Crystal & Symmetry & Case & experiment & Method & Remark & Result \\
\hline
NaMg2Zn2Bi3 intermetallic & R-3m & - & - & GGA-PBEsol & - & density of states N(E) averaged over approximately EF ± 0.2 eV 0.056 states/eV per atom \\
PtNi5Sn2 intermetallic & I4/mmm & - & - & HSE & doubtful: the average over energy may be far from the value at the Fermi level itself, and can even change the other way & density of states N(E) averaged over approximately EF ± 0.2 eV 0.343 states/eV per atom \\
Ti2ZnGa intermetallic & P4/mmm & - & - & r²SCAN & - & density of states N(E) averaged over approximately EF ± 0.2 eV 0.835 states/eV per atom; ⟨vF⟩ 2.888 10⁵ m/s \\
Sc4SiGeS2 & I-4m2 & at the lattice parameters of Y4SiGeS2 & - & r²SCAN & - & density of states N(E) averaged over approximately EF ± 0.2 eV 0.122 states/eV per atom \\
InGa2N2As & P3m1 & - & - & vdW-DF-cx & - & density of states N(E) averaged over approximately EF ± 0.2 eV 0.107 states/eV per atom \\
ScTi3 intermetallic & - & thin film exposing the (001) face, ~9 Å thick ({0001} of the parent hexagonal lattice), outermost Sc replaced by La & - & GGA-PBEsol & - & density of states N(E) averaged over approximately EF ± 0.2 eV 1.283 states/eV per atom \\
TiV2Mo intermetallic & Fm-3m & (110) slab, thickness t = 6.5 Å & - & HSE & - & density of states N(E) averaged over approximately EF ± 0.2 eV 1.004 states/eV per atom \\
alpha-calcium & - & uniaxial [111] strain of +3% & - & DFT-LDA & - & density of states N(E) averaged over approximately EF ± 0.2 eV 1.179 states/eV per atom; ⟨vF⟩ 3.152 10⁵ m/s; free-carrier plasma energy averaged over all directions 3.069 eV; intraband plasma frequency ωp (E ∥ ab) 2.859 eV; c-axis Drude plasma frequency 3.451 eV; ρ0λ averaged over transport directions 14.66 10⁻¹⁶ Ω m² \\
cobalt silver silicide Co2AgSi2 & P4/mbm & - & - & GGA-PBEsol & - & density of states N(E) averaged over approximately EF ± 0.2 eV 0.319 states/eV per atom; G_Hill 87.54 GPa; E_Hill 230.1 GPa; elastic constant C11 335.6 GPa; elastic constant C12 157.4 GPa; elastic constant C13 113.9 GPa \\
BaPt intermetallic & R-3m & - & - & HSE & doubtful & density of states N(E) averaged over approximately EF ± 0.2 eV 0.653 states/eV per atom; ⟨vF⟩ 2.501 10⁵ m/s \\
Ni8Mg intermetallic & I4/mmm & at the lattice parameters of Ni8Al & - & HISS & - & density of states N(E) averaged over approximately EF ± 0.2 eV 0.203 states/eV per atom; electron spin polarization in an energy window around EF -1.14 %; highest spin moment of any atom 0.795 μB \\
Hf3TiC2N2 & Pmm2 & at the lattice parameters of Hf3ZrC2N2 & - & optB88-vdW & - & density of states N(E) averaged over approximately EF ± 0.2 eV 0.249 states/eV per atom \\
InGeP & Cm & - & - & r²SCAN & - & density of states N(E) averaged over approximately EF ± 0.2 eV 0.325 states/eV per atom \\
Pd3Au8 & C2/m & (100) surface, 8.6 Å film & - & HISS & - & density of states N(E) averaged over approximately EF ± 0.2 eV 0.200 states/eV per atom \\
ScTaGa intermetallic & P4/nmm & - & - & r2SCAN+rVV10 & doubtful & density of states N(E) averaged over approximately EF ± 0.2 eV 0.456 states/eV per atom \\
FeRh4AgGa2 intermetallic & P4/mmm & - & - & GGA-PBEsol & - & density of states N(E) averaged over approximately EF ± 0.2 eV 0.503 states/eV per atom; electron spin polarization in an energy window around EF -9.27 %; highest spin moment of any atom 3.148 μB \\
SnSi4Ge2C & Pm & -1% (001) biaxial strain & - & HSE & - & density of states N(E) averaged over approximately EF ± 0.2 eV 0.071 states/eV per atom; energy difference ΔE with respect to the unstrained lattice 2.387 meV atom⁻¹; mean in-plane stress σ∥ (positive = tensile) -1.855 GPa \\
rhombohedral dichromium triselenide & R-3 & -2% (0001) biaxial strain & unstrained Cr2Se3 (R-3): ordered moment = 2.6 μB (for Cr, 6.5 K, quoted from the magnetic structure study of Adachi et al.) & r²SCAN & - & density of states N(E) averaged over approximately EF ± 0.2 eV 0.073 states/eV per atom; electron spin polarization in an energy window around EF 94.70 %; highest spin moment of any atom 3.176 μB \\
cobalt platinum nickel silicide CoPtNi2Si4 & I4mm & +2.4% (001) biaxial strain, out-of-plane dimension fixed & - & r²SCAN & - & density of states N(E) averaged over approximately EF ± 0.2 eV 0.328 states/eV per atom; energy difference ΔE with respect to the unstrained lattice 17.46 meV atom⁻¹; mean in-plane stress σ∥ (positive = tensile) 9.034 GPa \\
titanium niobium silicide TiNbSi4 & C2/m & (001) slab, thickness t = 14.3 Å & - & rVV10 & - & density of states N(E) averaged over approximately EF ± 0.2 eV 0.466 states/eV per atom \\
AgCo4Ni3 & P3m1 & - & - & DFT-LDA & - & density of states N(E) averaged over approximately EF ± 0.2 eV 1.125 states/eV per atom; electron spin polarization in an energy window around EF -67.10 %; highest spin moment of any atom 1.637 μB \\
lanthanum nickel boride LaNi2B2 & C2/c & - & - & HSE & - & density of states N(E) averaged over approximately EF ± 0.2 eV 0.374 states/eV per atom \\
Pt2In intermetallic & P63/mmc & - & - & vdW-DF3-opt2 & - & density of states N(E) averaged over approximately EF ± 0.2 eV 0.292 states/eV per atom \\
SbVS4 & C2/m & - & - & r2SCAN+rVV10 & - & density of states N(E) averaged over approximately EF ± 0.2 eV 0.308 states/eV per atom; electron spin polarization in an energy window around EF 76.09 %; highest spin moment of any atom 1.586 μB \\
Hf2Mn3Fe intermetallic & R-3m & +1.5% (10-10) biaxial strain & - & GGA-PBEsol & doubtful: the average over energy may be far from the value at the Fermi level itself, and can even change the other way & density of states N(E) averaged over approximately EF ± 0.2 eV 0.948 states/eV per atom \\
V2S3Se & Pm & - & - & DFT-LDA & - & density of states N(E) averaged over approximately EF ± 0.2 eV 0.697 states/eV per atom; electron spin polarization in an energy window around EF 8.61 %; highest spin moment of any atom 0.668 μB \\
Ni5CuIn4 intermetallic & P4/mmm & - & - & vdW-DF-cx & - & density of states N(E) averaged over approximately EF ± 0.2 eV 0.498 states/eV per atom \\
titanium nickel germanide TiNiGe & - & thin film exposing the (110) face, ≈8-Å-thick layer with the outermost Ge substituted by Sn, indices in the ordered crystal's lattice basis & - & optB88-vdW & - & density of states N(E) averaged over approximately EF ± 0.2 eV 0.623 states/eV per atom \\
Y2Pd2Co intermetallic & Immm & 15 GPa & - & GGA-PBEsol & - & density of states N(E) averaged over approximately EF ± 0.2 eV 0.841 states/eV per atom \\
CaPd2PSi & I4mm & at the lattice parameters of CaPd2PAs & - & r²SCAN & - & density of states N(E) averaged over approximately EF ± 0.2 eV 0.421 states/eV per atom; free-carrier plasma energy averaged over all directions 4.222 eV; intraband plasma frequency ωp (E ∥ ab) 3.728 eV; c-axis Drude plasma frequency 5.068 eV; ρ0λ averaged over transport directions 15.93 10⁻¹⁶ Ω m²; ρλ perpendicular to the c-axis 19.32 10⁻¹⁶ Ω m² \\
Ti2ZrSe5Te & P3m1 & -1.5% (0001) biaxial strain & - & rev-vdW-DF2 & - & density of states N(E) averaged over approximately EF ± 0.2 eV 0.334 states/eV per atom; energy difference ΔE with respect to the unstrained lattice 3.813 meV atom⁻¹; mean in-plane stress σ∥ (positive = tensile) -1.822 GPa \\
NiCo3Ge3Si & R3 & - & - & MGGAC & - & density of states N(E) averaged over approximately EF ± 0.2 eV 0.406 states/eV per atom \\